DFT results

- epsilon-SnAg3 (Pmmn, orthorhombic): MACE-MPA-0 (machine-learned potential) (remark: without LO-TO splitting) highest-frequency Γ mode without LO–TO splitting 131 1/cm
- ordered TlGaS1.5Te0.5 (P3m1, trigonal): DFT-LDA (remark: without LO-TO splitting) highest-frequency Γ mode without LO–TO splitting 277 1/cm
- TiSi (titanium monosilicide) (P4/mmm, tetragonal), in the unit cell of TiAl: hybrid DFT (HSE06) (remark: without LO-TO splitting) highest-frequency Γ mode without LO–TO splitting 273 1/cm
- AgOCN (silver cyanate) (P2_1/m, monoclinic): r2SCAN+rVV10 (remark: without LO-TO splitting) highest-frequency Γ mode without LO–TO splitting 2238 1/cm; vs experimental value: highest zone-centre phonon 2152 cm⁻¹ (powder, FT-IR absorption)
- Ca2AlSi3 (Imm2): DFT (PBEsol) (remark: without LO-TO splitting) highest-frequency Γ mode without LO–TO splitting 460 1/cm
- TiAl2Si2 (P-3m1): DFT (PBEsol) (remark: without LO-TO splitting) highest-frequency Γ mode without LO–TO splitting 411 1/cm
- NdGa2Al2 (I4/mmm): DFT (r2SCAN) (remark: without LO-TO splitting) highest-frequency Γ mode without LO–TO splitting 288 1/cm
- PbBPO5 (lead borophosphate) (P3_121, trigonal): DFT (r2SCAN) (remark: has imaginary modes; without LO-TO splitting) highest-frequency Γ mode without LO–TO splitting 1171 1/cm
- Mg3CuS3Se (Cm): DFT (r2SCAN) (remark: without LO-TO splitting) highest-frequency Γ mode without LO–TO splitting 364 1/cm
- GaAu4Mg3 (P4/mmm, tetragonal): DFT (PBEsol) (remark: without LO-TO splitting) highest-frequency Γ mode without LO–TO splitting 278 1/cm
- Al5Ge3 (P1, triclinic): DFT (PBEsol) (remark: without LO-TO splitting) highest-frequency Γ mode without LO–TO splitting 352 1/cm
- L10 NiCu (P4/mmm): DFT (r2SCAN) (remark: without LO-TO splitting) highest-frequency Γ mode without LO–TO splitting 289 1/cm
- Ni2TaSi2 (I4/mmm, tetragonal), under 10 GPa pressure: WC (remark: without LO-TO splitting) highest-frequency Γ mode without LO–TO splitting 611 1/cm
- Pb2Hg3Rb2S8 (P-1, triclinic): DFT (PBEsol) (remark: without LO-TO splitting) highest-frequency Γ mode without LO–TO splitting 334 1/cm
- PdTiZr (P4/nmm, tetragonal), (001) biaxial strain, ε = -1.6%: DFT (PBEsol) (remark: without LO-TO splitting) highest-frequency Γ mode without LO–TO splitting 297 1/cm
- NH4CsF2 (Pnma): DFT (r2SCAN) (remark: without LO-TO splitting) highest-frequency Γ mode without LO–TO splitting 3253 1/cm